DFT results

Experiment gives CdAs2 (I4122) a size of the birefringence of 0.3 (at 10000 nm, optically positive, infrared dispersion of the refractive indices).
Task: estimate the r2SCAN+D4 with independent particles and r2SCAN+D4's gap, at long wavelengths result for cadmium diarsenide (CdAs$_2$) [#33].
Answer: long-wave birefringence by independent particles 0.103 and long-wave refractive index by independent particles 3.31

Q: What does r2SCAN with independent particles and HSE06's gap, at long wavelengths give for Mg2WMo2O8 [Cmc21]?
A: The long-wave birefringence by independent particles is 0.574 and the long-wave refractive index by independent particles is 2.46.